Computed values

Calculations on Na₃CrH₆ [No. 12] with SevenNet-l3i5 (machine-learned potential) yield a volume per atom of 11.6 Å³ per atom.
Calculations on the amorphous Mg₀.₈Ta₀.₂O₁.₃/GaN interface with dielectric-dependent PBE0 (remark: a learned potential made the glass) yield a calculated gate dielectric bandgap of 6.140 eV.
Calculations on the C2/m In₂Si₂O₇ (110)/R3̄m NaErS₂ (101̄1) interface, fit 2 with r²SCAN+rVV10 yield an ideal work of separation (W_sep) of 1.05 J m-2, a shortest nearest-neighbor distance across the interface of 2.14 Å and an interfacial dipole energy of 0.567 eV.
With r²SCAN+U, we obtain for BaCoSiO₄ (barium cobalt orthosilicate) [No. 173] a mean Bader charge on barium atoms of 1.65 e, a mean Bader charge on cobalt atoms of 1.35 e, a mean Bader charge on silicon atoms of 3.30 e and a mean Bader charge on oxygen atoms of -1.58 e.
Calculations on CaZr₄Ir₅ [No. 123] with DFT-r2SCAN yield an interband contribution to ε_2 at 3 eV of 13 and an interband contribution to ε_2 at 5 eV of 11.
Calculations on Cu₃SF₂ [No. 44] with DFT-r2SCAN yield an absorption cross section per unit volume of a small sphere in water from 400 to 700 nm of 18 μm²/μm³ and an absorption cross section per unit volume of a small sphere in water from 700 to 1350 nm of 8.8 μm²/μm³.
Calculations on In₂₄TaAs₇O₅₆ [No. 5] with DFT-r2SCAN yield a volume per atom of 11.5 Å³ per atom.
With DFT-r2SCAN, we obtain for TiO₂ (titanium dioxide) [No. 72] a ⟨ε_∞⟩ of 3.524 and a zero-frequency electronic refractive index (directional average) of 1.877. Measurements on TiO2 (anatase, I41/amd) find a refractive index of 2.6 (at 589 nm, natural mineral). Measurements on TiO2 (rutile, P42/mnm) find an electronic permittivity of 7.37 (weighted mean over directions).
Calculations on Ni₃Ga [No. 139] (+1.5% [110] uniaxial strain) with DFT-PBEsol yield a volume per atom of 11.0 Å³ per atom.
Calculations on MnTh₂N₃ [No. 71] with DFT-r2SCAN yield a calculated energy gap including spin-orbit interaction of 0.00 eV.
With r²SCAN+rVV10, we obtain for Ba₂CaUS₆ [No. 14] a Ba 5p orbital occupancy per atom of 6.0, a barium 5p band centre (filled states only, valence band top at zero) of -11.78 eV, a U 6d orbital occupancy per atom of 3.0, a U 5f orbital occupancy per atom of 2.8, a uranium 5f band centre (filled states only, valence band top at zero) of -1.09 eV and a S 3p orbital occupancy per atom of 4.8.
Calculations on chalcopyrite cadmium germanium arsenide with r²SCANh yield a calculated bandgap energy of 0.58 eV. In the lab, it shows a band gap of 0.57 eV.